| Formula | Symmetry | System | Functional | Remark | Result | measured |
|---|---|---|---|---|---|---|
| KNb2PS10 | Pca21 | - | hybrid DFT (HSE06) | - | theoretical smallest direct gap 2.39 eV; theoretical electronic band gap Eg with SOC included 2.38 eV | - |
| CaZnTeO5 | C2/c | Cd-on-Zn substitution, 1 in 4 | DD-RSH-CAM | - | theoretical maximum bandgap in the neighbourhood of the Fermi energy 5.392 eV; theoretical occupied-unoccupied gap 5.392 eV | - |
| ZnCrN2 | I-42d | - | DFT (r2SCAN) | - | bulk modulus 184 GPa | - |
| Na4US5 | I4/m | - | DFT (r2SCAN) | - | splitting of the top two valence bands 0.12 eV | - |
| Tl3Mn2Cl7 | I4/mmm | - | r2SCAN+U+rVV10 | - | magnitude of the spin contribution to the manganese magnetic moment in the presence of SOC 4.42 μ_B | - |
| Tl2Sc6Sb3Te6 | P-31m | - | DFT (PBEsol) | - | ΔEf -0.95 eV per atom | - |
| InSbSe | Cm | at 600 K | r2SCAN+rVV10 | - | median speed of the phonons responsible for heat conduction along the hardest heat-flow direction 1.1 km/s; median relaxation time of heat-carrying phonons along the lowest-κ direction 19 ps | - |
| Sr12Zn6In | Im-3 | - | DFT (r2SCAN) | metallic, and in good metals electrons carry most of the heat | K/G 1.96; longitudinal sound velocity 2.94 km/s; transverse speed of sound 1.62 km/s; mean acoustic wave velocity 1.80 km/s; Debye temperature θD 161 K; κ_min 0.31 W m⁻¹ K⁻¹ | - |
| Tl2BiF5 | Immm | - | r2SCAN + spin-orbit coupling | - | magnitude of the valence-band spin splitting 0.00 meV; α (VB spin splitting) 0.00 eV Å; spin splitting ΔCB 0.00 meV; linear spin-splitting coefficient of the conduction band 0.00 eV Å | - |
| cubic spinel ZnIn2O4 | - | conduction electrons | HSE06 + spin-orbit coupling | - | Seebeck coefficient S at T = 300 K and doping concentration 1e+18 cm⁻³ -309 uV/K; Seebeck coefficient S at T = 300 K and doping concentration 1e+19 cm⁻³ -132 uV/K; Seebeck coefficient S at T = 300 K and doping concentration 1e+20 cm⁻³ -35 uV/K | - |
| CaIrO3 | Pnma | - | DFT (r2SCAN) | - | dω_max/dP 6.3 cm-1/GPa; Grueneisen coefficient of the highest-lying vibrational mode 1.96; minimum mode Grüneisen parameter for frequencies at or above 50 cm-1 0.1; bulk modulus 191 GPa | bulk modulus = 198 GPa (single crystal, single-crystal compression to 8 GPa) |
| LiScO2 | I41/amd | N-on-O substitution | r2SCAN with HSE06 band edges | - | transition level ε(0/−) measured from the VBM 2.16 eV; transition level ε(0/−) measured down from the CBM 3.60 eV | - |